First-principles data

Q: What does PET-OMAD-S+D3(BJ) (machine-learned potential) give for tetradymite-type Sb$_2$SeTe$_2$ (+2.25% shear strain between [1-100] and [0001]) (remark: without LO-TO splitting)?
A: The top optical phonon is 176 cm-1.
When unstrained Sb2SeTe2 (rhombohedral tetradymite-type, R-3m) is measured, the highest zone-centre phonon is 168 cm⁻¹ (300 K, polarised micro-Raman).

Q: What does HSE give for Cu2ZnGeS2Te2 (C2) (+2.4% biaxial strain in the (001) plane, other dimensions held)?
A: The computed band gap is 0.96 eV.

Q: What does r2SCAN+rVV10 give for rock-salt LiF(100) covered by cubic Pd$_{13}$Te$_3$(100) (remark: this method failed a lab check: work of separation)?
A: The work of separation is 0.38 J/m².

Task: estimate the r²SCAN result for Zn$_3$Al (P4/mmm, No. 123).
Answer: resistivity times mean free path along worst axis 6.38 ×10⁻¹⁶ Ω m²

Q: What does HSE give for Sr$_2$ZnO$_2$Cl$_2$ (C2/m, No. 12)?
A: The computed smallest direct gap is 5.547 eV.

Task: estimate the GGA-PBEsol result for Al3PAs2 (I-4m2) (+0.8% biaxial strain in the (110) plane).
Answer: lowest optical phonon at the zone centre (negative if imaginary) 88.57 cm⁻¹, mean lattice thermal conductivity at 300 K 42.56 W/(m K), lattice thermal conductivity across the c axis at 300 K 46.75 W/(m K) and mean lattice thermal conductivity at 300 K with a single isotope of each element 42.56 W/(m K)

Q: What does HSE give for SrAg3Ni4O12 (Im-3)?
A: The computed band gap is 0.00 eV.

Task: estimate the HSE result for SrIn$_2$NpCl$_8$ (P2/m, No. 10).
Answer: computed gap of one spin 3.56 eV

Q: What does HSE give for BaSr$_2$CaSe$_4$ (P2/m, No. 10) (-2% uniaxial strain along [100])?
A: The computed band gap is 2.87 eV.

Task: estimate the r2SCAN+U result for Ba$_2$CoGe$_2$O$_7$ (100) (P$\bar{4}$2$_1$m, No. 113) (outermost layer a half layer of CoO, subsurface O).
Answer: outer atoms move out from slab middle (Co) -0.76 Å and outer atoms move out from slab middle (O) -0.59 Å

Q: What does r²SCAN give for Sr$_4$Zn$_3$In (Pmm2, No. 25)?
A: The mean Bader basin volume (Sr) is 24.5 Å³, the mean Bader basin volume (Zn) is 38.7 Å³ and the mean Bader basin volume (In) is 46.1 Å³.

Q: What does r²SCAN give for Ti$_3$PtGa$_2$ (P4/mmm, No. 123)?
A: The elastic constant (C11) is 285 GPa, the elastic constant (C12) is 55.0 GPa, the elastic constant (C13) is 104 GPa, the elastic constant (C33) is 218 GPa, the elastic constant (C44) is 113 GPa and the elastic constant (C66) is 56.7 GPa.